First-principles data

At the r2SCAN+rVV10 level, C$_8$H$_{16}$Cl$_2$CuHg$_2$N$_8$ in P$\bar{1}$ shows a shear elastic modulus of 5.3 GPa, a Young's modulus of 14.1 GPa, a Poisson ratio of 0.34, a mass density of 2.93 g/cc, a B of 12.4 GPa and an A^U of 2.0.
At the DFT-r2SCAN level, intermetallic Sc$_3$Rh$_2$IrSn$_3$ in P$\bar{6}$2m shows a shear elastic modulus of 43.6 GPa, a Young's modulus of 118 GPa, a Poisson ratio of 0.35, a mass density of 8.68 g/cc, a B of 123 GPa and an A^U of 0.82.
According to DFT-r2SCAN, intermetallic KPt$_2$In$_5$ in Immm has a shear elastic modulus of 24 GPa and a Young's modulus of 63 GPa.
According to r2SCAN+rVV10, As$_2$SSc$_3$ in C2/m has a shear elastic modulus of 67 GPa and a Young's modulus of 164 GPa.
At the r2SCAN+rVV10 level, Li2TlZn4GaS8 in P-42m shows a shear elastic modulus of 26 GPa and a Young's modulus of 69 GPa.
According to DFT-r2SCAN, ferruccite (BF$_4$Na) in Cmcm has a shear elastic modulus of 14.3 GPa, a Young's modulus of 36.9 GPa, a Poisson ratio of 0.29, a mass density of 2.62 g/cc, a B of 29.1 GPa and an A^U of 3.2. Measurements on it find a density of 2.47 g/cm³ (orthorhombic).
At the DFT-r2SCAN level, Mn in Im-3m shows a shear elastic modulus of 54.4 GPa, a Young's modulus of 133 GPa, a Poisson ratio of 0.22, a mass density of 6.10 g/cc and an A^U of 2.1. Measurements on it find a density of 6.28 g/cm³ (δ). Measurements on Mn (I-43m) find a shear modulus of 80 GPa and a Poisson's ratio of 0.24 (polycrystal, derived from measured elastic moduli). Measurements on Mn (complex cubic, I-43m) find a Young's modulus of 201 GPa.
At the DFT-r2SCAN level, SrMgAu$_2$Ge$_2$ (strontium magnesium gold germanide) in P$\bar{3}$m1 shows a shear elastic modulus of 33.9 GPa, a Young's modulus of 87.9 GPa, a Poisson ratio of 0.30, a mass density of 8.51 g/cc, a B of 67.8 GPa and an A^U of 0.86.
At the r2SCAN+rVV10 level, FIn$_2$NSr$_6$ in Fm$\bar{3}$m shows a shear elastic modulus of 23.9 GPa, a Young's modulus of 58.9 GPa, a Poisson ratio of 0.23, a mass density of 4.50 g/cc, a B of 36.5 GPa and an A^U of 0.49.
According to DFT-r2SCAN, NdCuAl in P-62m has a shear elastic modulus of 34.5 GPa, a Young's modulus of 90.0 GPa, a Poisson ratio of 0.30, a mass density of 6.36 g/cc, a B of 75.8 GPa and an A^U of 0.63.
According to DFT-r2SCAN, Ba2OsH6 in Fm-3m has a shear elastic modulus of 21.6 GPa, a Young's modulus of 56.1 GPa, a Poisson ratio of 0.30, a mass density of 5.98 g/cc, a B of 46.1 GPa and an A^U of 0.30.
At the DFT-r2SCAN level, LiZrAs (lithium zirconium arsenide) in P4/nmm shows a shear elastic modulus of 59 GPa and a Young's modulus of 145 GPa.
According to r2SCAN+rVV10, alpha-Al$_4$C$_4$Si has a shear elastic modulus of 136 GPa and a Young's modulus of 326 GPa.
According to DFT-r2SCAN, AlN (aluminum nitride) in Fm$\bar{3}$m has a shear elastic modulus of 240 GPa, a Young's modulus of 558 GPa, a Poisson ratio of 0.16, a mass density of 4.14 g/cc, a B of 276 GPa and an A^U of 0.94. Experiment gives AlN (Fm-3m) a bulk modulus of 221 GPa (rock-salt, high-pressure phase, zero-pressure value, energy-dispersive XRD). Experiment gives AlN (P63mc) a shear modulus of 130 GPa (polycrystal, ultrasonic), a Young's modulus of 350 GPa (typical value) and a Poisson's ratio of 0.25 (ceramic, 298 K). Experiment gives AlN (phase not stated) a density of 3.26 g/cm³ (298 K, hexagonal).
At the DFT-r2SCAN level, ErCuW$_2$O$_8$ (erbium copper tungsten oxide) in P$\bar{1}$ shows a shear elastic modulus of 53 GPa and a Young's modulus of 135 GPa.
According to DFT-r2SCAN, VWMo2 in P4/mmm has a shear elastic modulus of 114 GPa, a Young's modulus of 300 GPa, a Poisson ratio of 0.31, a mass density of 11.8 g/cc, a B of 266 GPa and an A^U of 0.39.